Calculated properties

antifluorite lithium sulfide / DFT-PBEsol (remark: doubtful) / volume 15 Å³/atom [experimental value: volume = 15.62 Å³/atom (diffraction)]
face-centered cubic titanium, [110] axis strained uniaxially by +1.6% / PET-OMat-S (machine-learned potential) / volume 17 Å³/atom [experimental value: unstrained Ti (P63/mmc): volume = 17.66 Å³/atom (diffraction)]
orthorhombic Sc2Pt2Al (Immm, no. 71), treated as non-magnetic / DFT-r2SCAN / volume 18 Å³/atom
R8 germanium / DFT-PBEsol / volume 21 Å³/atom [experimental value: Ge (Fd-3m): volume = 22.63 Å³/atom (diffraction)]
trigonal Y2InN3 (P-3m1, no. 164) / optB88-vdW / volume 14 Å³/atom
Pb2AuI7 (P-1) / r2SCAN+rVV10 / volume 38 Å³/atom
hexagonal YRu2B2 (P6_222, no. 180) / DFT-r2SCAN / volume 14 Å³/atom
A-type gadolinia / DFT-PBE / volume 14 Å³/atom [experimental value: Gd2O3 (Ia-3): volume = 15.70 Å³/atom (diffraction)]
tetragonal RuCuNb2 (P4/mmm, no. 123) / PET-OMAD-S (machine-learned potential) / volume 15 Å³/atom
monoclinic CsIn(CO3)2 (C2/c, no. 15) / DFT-r2SCAN / volume 14 Å³/atom
triclinic NaLi2AlH6 (P1, no. 1) / DFT-r2SCAN / volume 10 Å³/atom
orthorhombic PtSnS (Pca2_1, no. 29) / DFT-HSE06 / volume 19 Å³/atom
cubic BaNbO3 / r2SCAN+rVV10 / volume 14 Å³/atom [experimental value: volume = 13.18 Å³/atom (diffraction)]
zinc-blende Si0.5Ge0.5, -0.8% biaxial strain parallel to (001) / PET-OMat-S (machine-learned potential) / volume 22 Å³/atom
aluminum (Al), [001] axis strained uniaxially by -1% / PET-OMAD-S (machine-learned potential) / volume 16 Å³/atom [experimental value: unstrained Al (Fm-3m): volume = 16.60 Å³/atom (diffraction)]
rhombohedral Sc3HfCu8 (R3m, no. 160) / DFT-r2SCAN / volume 15 Å³/atom